DFT results

Crystal & Symmetry & Case & Method & Remark & Result & lab value \\
\hline
PdSn4–GaAs (100) interface & - & - & r2SCAN with HSE06 band edges & this method failed its lab check & electron barrier 0.66 eV; hole barrier 0.57 eV & - \\
CuCoSnS4 & Imma & - & r²SCAN & - & gap slope with pressure 0.1 meV/GPa; calculated gap slope with log volume -0.01 eV; calculated least direct gap slope with log volume -1.25 eV; hydrostatic bulk modulus 95.8 GPa & - \\
U2BiN2 & I4/mmm & (001) biaxial strain, ε = +0.8% & r²SCAN & - & volume 19.6 Å³ per atom & unstrained U2BiN2 (I4/mmm): volume 19.37 Å³/atom (diffraction) \\
ScMnGe & Pnma & - & r²SCAN & - & quadrupole coupling size (Mn) 10.5 MHz; highest NQR line (Mn) 2.83 MHz; field gradient Vzz (Ge) 2.53 ×10²¹ V/m²; field gradient's asymmetry (Ge) 1; quadrupole coupling size (Ge) 12.0 MHz; highest NQR line (Ge) 1.83 MHz & - \\
In8GaBi2 & C2/m & - & r²SCAN & - & plasma frequency 5.10 eV; rms Fermi velocity 8.30 ×10⁵ m/s; resistivity times mean free path 16.7 ×10⁻¹⁶ Ω m²; lowest plasma frequency 4.52 eV; highest plasma frequency 5.61 eV; resistivity times mean free path along best axis 14.5 ×10⁻¹⁶ Ω m² & - \\
LaCuPBr & R-3m & - & r2SCAN+rVV10 shifted to the HSE06 gap & - & refractive index at 589 nm (across c) 3.77; refractive index at 589 nm (along c) 3.70 & - \\
Ag4AuO4 & I4/m & - & r²SCAN & - & resistivity times mean free path along worst axis 56.9 ×10⁻¹⁶ Ω m² & - \\
InNiBi & F-43m & same cell size and shape as InNiSb & GGA-PBEsol & - & density of states within about 0.2 eV of the Fermi level 0.376 states/eV per atom; mean Fermi velocity 8.079 10⁵ m/s; largest spin moment on one atom 0.000 μB & - \\